Calculations on BaZrN2 (P4/nmm) with DFT (r2SCAN) yield an a-axis lattice constant of 4.171 Å, a c-axis length of 8.401 Å, a crystallographic density Dx of 5.830 g/cc, a mean NN distance of 2.236 Å and a minimum Zr–neighbor distance d_min of 1.993 Å. In the lab, it shows a = 4.161, c = 8.392 Å (powder, diffraction).
Calculations on a (0 1 0)-oriented ZnScInSe3 surface (Cmcm) (outermost layer a half layer of In, subsurface 2 Se) with r2SCAN+rVV10 yield an outward relaxation of surface In atoms relative to the slab center of -0.25 Å.
With DFT (r2SCAN), we obtain for TmMn6Ge6 (P6/mmm) an Im ε_inter at ħω = 0.5 eV of 57, an Im ε_inter at ħω = 0.75 eV of 32, an Im ε_inter at ħω = 1 eV of 33, an Im ε_inter at ħω = 1.25 eV of 30, an Im ε_inter at ħω = 1.5 eV of 28 and an Im ε_inter at ħω = 2 eV of 25.
With BEEF-vdW, we obtain for C18H14O2Se2 (P-1) (4 GPa) an average volume per atom of 10 Å³/atom.
With r2SCAN+rVV10, we obtain for C3H16Cd2N2O14S3 (P-1) a 44 component of the elastic stiffness tensor in Voigt notation of 14.3 GPa, a 55 component of the elastic stiffness tensor in Voigt notation of 12.9 GPa, a 66 component of the elastic stiffness tensor in Voigt notation of 23.2 GPa, a 14 component of the elastic stiffness tensor in Voigt notation of 4.1 GPa, a 15 component of the elastic stiffness tensor in Voigt notation of -0.1 GPa and a 16 component of the elastic stiffness tensor in Voigt notation of 9.3 GPa.
With vdW-DF3-opt2, we obtain for caesium silver bismuth chloride double perovskite a polycrystalline shear modulus G of 10.9 GPa, an isotropic Young's modulus of 29.3 GPa, a polycrystalline Poisson's ratio ν of 0.340, an elastic stiffness constant C11 of 51.6 GPa, an elastic stiffness constant C12 of 19.9 GPa and an elastic stiffness constant C13 of 19.9 GPa. Measurements on it find a C11 of 42.8 GPa (single crystal, 293 K, Brillouin light scattering) and a C12 of 21.2 GPa (single crystal, 293 K, Brillouin light scattering).
With r2SCAN+SOC, we obtain for ordered SnS0.25Se0.5Te0.25 (C2/m) (remark: doubtful: it includes the strain energy of another functional's geometry) a formation energy per atom of -0.3 eV/atom.
With DFT (r2SCAN), we obtain for Cu2MnTe2 (F-43m) a shear modulus μ of 22.2 GPa, a modulus of elasticity in tension of 59.6 GPa, a Poisson's coefficient ν of 0.34, a crystallographic density Dx of 6.66 g/cc, a modulus of hydrostatic compression of 63.8 GPa and a Ranganathan–Ostoja-Starzewski anisotropy index of 2.4.
Calculations on Pd3Si (I-4) with DFT (r2SCAN) yield a σ_abs/V for a small spherical nanoparticle in water at λ = 400–700 nm of 20 μm²/μm³ and a σ_abs/V for a small spherical nanoparticle in water at λ = 700–1350 nm of 5.3 μm²/μm³.
With PBEsol+DMFT, we obtain for H6VO3F3 (R3m) a calculated electronic band gap of 1.8 eV.
Calculations on the LuVO4 (100)/HfS2 (0001) heterojunction with r2SCAN+rVV10 with HSE06 band edges yield a ΔEv (LuVO4 relative to HfS2) of -1.51 eV and a ΔEc (LuVO4 relative to HfS2) of 1.06 eV.
With r2SCAN+U, we obtain for paramontroseite vanadium(IV) oxide (for T = 600 K) a phonon thermal conductivity (κph) of 5.7 W/(m K), a phonon thermal conductivity of the isotopically pure crystal of 5.7 W/(m K), a lattice thermal conductivity κL for 100 nm grains of 4.5 W/(m K), a lattice heat diffusivity of 1.6 mm²/s, a volumetric specific heat at constant volume of 3.52 MJ/(m³ K) and an anharmonic phonon linewidth as a percentage of phonon frequency (weighted by heat capacity) of 5.6.